Simulation summary

* P63/mmc AuSn(0001) on P63/mmc Ti2GaC(0001): r2SCAN+rVV10 W_sep 3.83 J/m2, minimum interfacial distance 2.71 Å
* NiTaGe [Pnma]: SevenNet-0 (machine-learned potential) E_f -0.47 eV per atom
* ZnPd₂IrSc₄ [R3̄m]: r²SCAN ε2^inter(0.5 eV) 92, ε2^inter(0.75 eV) 47, ε2^inter(1 eV) 22, ε2^inter(1.25 eV) 14, ε2^inter(1.5 eV) 9.7, ε2^inter(2 eV) 9.8
* NaNiIO6 [P312], at 600 K: r²SCAN median heat-carrier speed in the least thermally conductive direction 1.4 km/s, median lifetime of the phonons responsible for heat conduction along the hardest heat-flow direction 5.7 ps
* YMg2GeN [P4/mmm]: r²SCAN mean atoms-in-molecules (AIM) charge on Y 1.72 e, mean atoms-in-molecules (AIM) charge on Mg 1.62 e, mean atoms-in-molecules (AIM) charge on Ge -2.56 e, mean atoms-in-molecules (AIM) charge on N -2.41 e
* Sn₂CoTb [P1̄]: r²SCAN g(EF) 0.29 per eV per atom
* Bi₂InPa [P4/mmm]: HSE calculated Eg 0.00 eV
* BeCdTe₂ [I4̄2d], start: r²SCAN: G0W0 from r2SCAN smallest direct energy gap from single-shot GW with r²SCAN orbitals and eigenvalues 3.05 eV, difference between the direct and fundamental band gaps (G0W0 from r2SCAN) 0.04 eV
* BaYP₂O₈ [C2/m]: r2SCAN and HSE06 wavenumber of the most intense infrared band 1064 cm^-1, intensity of the strongest IR band 2544 km/mol, total infrared intensity 11521 km/mol, maximum polar-mode LO frequency ωLO 1186 cm^-1
* NiLaSb₂ (100) [P4/nmm], NiLaSb2-terminated, with NiLaSb2 beneath: r²SCAN work function Φ 3.76 eV
* AlAgSeS [Cc]: r²SCAN ω_max 477 cm^-1, frequency of the uppermost LO branch as q → 0 477 cm^-1, average phonon frequency 200 cm^-1, θD (from mean phonon frequency) 383 K, largest gap in the phonon spectrum 55 cm^-1, ZPE 37.1 meV per atom
* Sc3Ge7 [Cmmm], (001) surface, ending in Sc2Ge3 over ScGe4: r²SCAN work function Φ 3.83 eV
* Al₆PtDy₂Si₄ [R3̄m]: r²SCAN product of resistivity and electron mean free path along the least favourable axis 86.6 ×10⁻¹⁶ Ω m²
* NiMgH₄ [I4/mcm]: r²SCAN ρ 3.17 g/cc, energy relative to competing phases 166 meV per atom, cohesive energy of the solid 2.64 eV per atom
* Ti₅Te₄ [I4/m], pressurized to 1.5 GPa: GGA-PBEsol volume per atom 20.2 Å³/atom [lab value: Ti5Te4 (I4/m) at ambient pressure: volume = 21.65 Å³/atom (diffraction)]
* RuAlCa₂O₆ [C2/m]: r²SCAN EFG tensor eigenvalue Vzz for Ca -2.23 ×10²¹ V/m², electric field gradient asymmetry η at the calcium nucleus 0.43, Ca quadrupolar coupling constant CQ (absolute value) 2.20 MHz, maximum calcium nuclear quadrupole resonance (NQR) frequency 0.461 MHz, EFG tensor eigenvalue Vzz for Al 0.138 ×10²¹ V/m², electric field gradient asymmetry η at the aluminum nucleus 0.27
* TiAl (titanium aluminide) [I4₁/amd]: r²SCAN ε2^inter(3 eV) 13, ε2^inter(5 eV) 8.5
* La2CrSbO7 [Imma], at 300 K: r2SCAN+U median mean free path Λ of thermal energy carriers 32 nm, median group velocity of heat-carrying phonons 3.2 km/s, median relaxation time τ of the heat carriers 8.9 ps
* MoSc₅N₆ (131) [C2/m]: r²SCAN surface energy σ 1.44 J/m2
* Ca₂Ba₂Sb₂O [I4/mmm], antimony-121 Mössbauer spectra: r2SCAN+rVV10 δIS (Sb, rel. to InSb) 1.56 mm/s, antimony nuclear quadrupole coupling e²Qq -1.15 mm/s, EFG tensor eigenvalue Vzz for Sb 2.62 ×10²¹ V/m², electric field gradient asymmetry η at the antimony nucleus 0.00
* YTlSe₂ [P6₃/mmc]: r2SCAN+rVV10 volume per atom 28.5 Å³/atom
* Cs₂Ag₂Ni(SCN)₆·2H₂O [P2₁/c]: r2SCAN+rVV10 ⟨V_Bader⟩(Cs) 35.9 Å^3, ⟨V_Bader⟩(Ag) 21.3 Å^3, ⟨V_Bader⟩(Ni) 8.6 Å^3, ⟨V_Bader⟩(C) 11.2 Å^3, ⟨V_Bader⟩(O) 16.8 Å^3, ⟨V_Bader⟩(N) 19.2 Å^3
* NbTaSe [P4/nmm]: r2SCAN+rVV10 absorption cross section per particle volume (C_abs/V) for a small sphere immersed in water, 400 to 700 nm 15 μm²/μm³, absorption cross section per particle volume (C_abs/V) for a small sphere immersed in water, 700 to 1350 nm 4.3 μm²/μm³
* β-gallium(III) oxide [C2/m], N–Ge complex (N_O–Ge_Ga): PBE0 pair binding energy (Ge_Ga• + N_O• ⇌ (Ge_Ga–N_O)••, isolated defects minus complex) -0.43 eV, pair binding energy (Ge_Ga• + N_O× ⇌ (Ge_Ga–N_O)•, isolated defects minus complex) 0.12 eV, pair binding energy (Ge_Ga• + N_O′ ⇌ (Ge_Ga–N_O)×, isolated defects minus complex) 0.83 eV
* VMnLiF₆ [P321]: r2SCAN+U modulus of rigidity (G) 36.3 GPa, E-modulus 95.2 GPa, Poisson ratio (ν) 0.31, ρ 3.70 g/cc, hydrostatic bulk modulus 84.3 GPa, A^U 0.50 [lab value: density = 3.705 g/cm³ (trigonal, LiMnGaF6 type, X-ray density)]
* W [Pm-3n], +2.4% biaxial strain in the (110) plane, other dimensions held: MACE-MPA-0 (machine-learned potential) (remark: without LO-TO splitting) maximum zone-center phonon frequency (no LO-TO splitting) 157 cm^-1
* AuAgPd₃ [C2/m]: r²SCAN volume per atom 15.9 Å³/atom
* beta-BiKSe₂: r2SCAN and r2SCAN+rVV10 high-frequency dielectric constant ε∞ 8.19, ionic part of the relative permittivity 27.1, refraction index 2.86, n_max − n_min 0.905, sub-gap reflectivity R 0.233, high-frequency polarizability α∞ 20.2 Å³ per formula unit
* Al₃Pt₅ [Cmmm]: r²SCAN bulk modulus K 223 GPa
* Ti2V3C4 [C2/m], at 12 GPa: PET-OMAD-S (machine-learned potential) (remark: without LO-TO splitting) maximum zone-center phonon frequency (no LO-TO splitting) 775 cm^-1
* Bi3SbSe2Te4 [Pm]: GW (G0W0 from r2SCAN) calculated Eg 0.56 eV
* Zn₂PtBa₆ [P2₁/c]: r²SCAN total DOS at the Fermi energy calculated with SOC 0.90 per eV per atom